DFT results

Experiment gives Rh2CaP2 (I4/mmm) a Sommerfeld coefficient of 10.7 mJ/(mol K²) (by heat capacity, on single crystals).
Task: estimate the r2SCAN result for Rh₂CaP₂ in I4/mmm, no. 139.
Answer: superconducting gap parameter Δ 0.49 meV, relative spread of the superconducting gap 61 %, London magnetic penetration depth 84 nm, coherence length 79 nm, phonon-enhanced Sommerfeld coefficient 11 mJ/(K² mol of formula units) and total DOS at the Fermi level (both spins) 0.61 per eV per atom

Experiment gives CaSb2 (P21/m) a Sommerfeld coefficient of 1.779 mJ/(mol K²) (from 0.55 to 4 K, by heat capacity, on a single crystal).
Q: What does r2SCAN give for CaSb2 in P21/m?
A: The superconducting gap parameter Δ is 0.16 meV, the relative spread of the superconducting gap is 140 %, the London magnetic penetration depth is 130 nm, the coherence length is 420 nm, the phonon-enhanced Sommerfeld coefficient is 1.8 mJ/(K² mol of formula units) and the total DOS at the Fermi level (both spins) is 0.17 per eV per atom.

Experimentally, NiZr2 (I4/mcm) has a Sommerfeld coefficient of 14.55 mJ/(mol K²) (CuAl2 type).
Task: estimate the r2SCAN result for C16 NiZr₂.
Answer: superconducting gap parameter Δ 0.69 meV, relative spread of the superconducting gap 42 %, London magnetic penetration depth 85 nm, coherence length 43 nm, phonon-enhanced Sommerfeld coefficient 13 mJ/(K² mol of formula units) and total DOS at the Fermi level (both spins) 1.03 per eV per atom

Experiment gives PdTe (P63/mmc) a Sommerfeld coefficient of 6.3 mJ/(mol K²) (below 10 K, from the heat capacity, on a polycrystal).
Task: estimate the PBEsol with spin–orbit coupling result for kotulskite (PdTe) in P63/mmc.
Answer: superconducting gap parameter Δ 0.44 meV, relative spread of the superconducting gap 35 %, London magnetic penetration depth 47 nm, coherence length 160 nm, phonon-enhanced Sommerfeld coefficient 5.6 mJ/(K² mol of formula units) and total DOS at the Fermi level (both spins) 0.70 per eV per atom

When Ni3La7 (P63mc) is measured, the Sommerfeld coefficient is 44 mJ/(mol K²).
Q: What does r2SCAN give for Ni₃La₇ in P6₃mc, no. 186?
A: The superconducting gap parameter Δ is 0.97 meV, the relative spread of the superconducting gap is 15 %, the London magnetic penetration depth is 160 nm, the coherence length is 19 nm, the phonon-enhanced Sommerfeld coefficient is 46 mJ/(K² mol of formula units) and the total DOS at the Fermi level (both spins) is 0.90 per eV per atom.

When AlAu2Sc (Fm-3m) is measured, the Sommerfeld coefficient is 10 mJ/(mol K²) (roughly, below about 0.9 K, from the heat capacity, on a polycrystal).
Q: What does r2SCAN give for full-Heusler AlAu₂Sc?
A: The superconducting gap parameter Δ is 0.88 meV, the relative spread of the superconducting gap is 45 %, the London magnetic penetration depth is 48 nm, the coherence length is 75 nm, the phonon-enhanced Sommerfeld coefficient is 10 mJ/(K² mol of formula units) and the total DOS at the Fermi level (both spins) is 0.47 per eV per atom.

Experiment gives Zr2Ir (I4/mcm) a Sommerfeld coefficient of 17.4 mJ/(mol K²) (by heat capacity, on a polycrystal).
Q: What does PBEsol with spin–orbit coupling give for Zr2Ir in I4/mcm?
A: The superconducting gap parameter Δ is 2.8 meV, the relative spread of the superconducting gap is 48 %, the London magnetic penetration depth is 100 nm, the coherence length is 6.7 nm, the phonon-enhanced Sommerfeld coefficient is 25 mJ/(K² mol of formula units) and the total DOS at the Fermi level (both spins) is 1.34 per eV per atom.

Measurements on IrGe (Pnma) find a Sommerfeld coefficient of 3.52 mJ/(mol K²) (below 6 K, from the heat capacity, on a polycrystal).
Q: What does r2SCAN give for IrGe in Pnma?
A: The superconducting gap parameter Δ is 0.64 meV, the relative spread of the superconducting gap is 64 %, the London magnetic penetration depth is 52 nm, the coherence length is 98 nm, the phonon-enhanced Sommerfeld coefficient is 4.4 mJ/(K² mol of formula units) and the total DOS at the Fermi level (both spins) is 0.52 per eV per atom.